{"formula": "SrWN₃", "sg": "P2₁/c, #14", "case": "(011) facet", "xc": "r2SCAN+rVV10", "remark": "perhaps lowered by a distortion", "surface energy [J/m2]": 1.21}
{"formula": "hafnon (HfSiO₄)", "case": "fluorine-vacancy pair (F(O)–Vac(Si))", "xc": "DFT-HSE06", "remark": "F_O–v_Si can rearrange into a lower defect; v_Si(-4) may not be converged; v_Si can rearrange into a lower defect", "binding energy (positive if they attract) (F_O(+1) + v_Si(-4) → F_O–v_Si(-3)) [eV]": 3.42}
{"formula": "FeTaTe₃", "sg": "P2₁/m, #11", "case": "(010)-layered antiferromagnetic order", "xc": "rev-vdW-DF2", "volume [Å³/atom]": 25.5, "experiment": "FeTaTe3 (P21): volume = 25.28 Å³/atom (diffraction)"}
{"formula": "ZnO", "sg": "I4/m", "xc": "DFT-PBEsol", "volume [Å³/atom]": 14.1, "experiment": "ZnO (P63mc): volume = 11.80 Å³/atom (diffraction)"}
{"formula": "Ba₂CrWO₆", "sg": "I4/mmm, #139", "case": "at T = 300 K", "xc": "r2SCAN+U", "lattice thermal conductivity within one 100 nm grain (a) [W/(m K)]": 4.2, "lattice thermal conductivity within one 100 nm grain (b) [W/(m K)]": 4.2, "lattice thermal conductivity within one 100 nm grain (c) [W/(m K)]": 2.4}
{"formula": "Sc2AuZn", "sg": "Pmmn", "xc": "DFT-r2SCAN", "interband ε2 (3 eV)": 12, "interband ε2 (5 eV)": 7.3}
{"formula": "MgO", "sg": "Fm3̄m, #225", "case": "aluminum-vacancy pair (Al(Mg)–Vac(O))", "xc": "DFT-r2SCAN", "binding energy (positive if they attract) (Al_Mg(+1) + v_O(+2) → Al_Mg–v_O(+3)) [eV]": -0.78, "binding energy (positive if they attract) (Al_Mg(+1) + v_O(+1) → Al_Mg–v_O(+2)) [eV]": -0.46, "binding energy (positive if they attract) (Al_Mg(+1) + v_O(0) → Al_Mg–v_O(+1)) [eV]": 0.06}
{"formula": "P4/nmm Ta2Se(001) on R-3m BaNiF6(11-20)", "xc": "r2SCAN+rVV10 with HSE06 band edges", "remark": "this method failed a lab check: a barrier's change between two metals on one substrate", "electron barrier [eV]": 0.48, "hole barrier [eV]": 3.50}
{"formula": "NbSn₂/CdSe(0001)", "xc": "r2SCAN with HSE06 band edges", "remark": "this method failed its lab check", "electron barrier [eV]": -0.21, "hole barrier [eV]": 1.62}
{"formula": "Ba2HfSe4", "sg": "I4/mmm", "case": "+1% biaxial strain in the (001) plane", "xc": "DFT-r2SCAN", "remark": "without LO-TO splitting", "highest zone-center phonon [cm-1]": 217}
{"formula": "cubic Ba₂BiTaO₆", "case": "electrons", "xc": "r2SCAN with spin–orbit coupling", "highest power factor over relaxation time (300 K) [×10¹⁰ W/(m K² s)]": 13, "highest power factor over relaxation time (600 K) [×10¹⁰ W/(m K² s)]": 36, "highest power factor over relaxation time (900 K) [×10¹⁰ W/(m K² s)]": 55}
{"formula": "Mg₃Pt", "sg": "P6₃/mmc, #194", "xc": "DFT-r2SCAN", "shear modulus [GPa]": 25.0, "Young's modulus [GPa]": 67.6, "Poisson ratio": 0.35, "density [g/cm³]": 5.88, "hydrostatic bulk modulus [GPa]": 76.7, "universal anisotropy index": 0.86}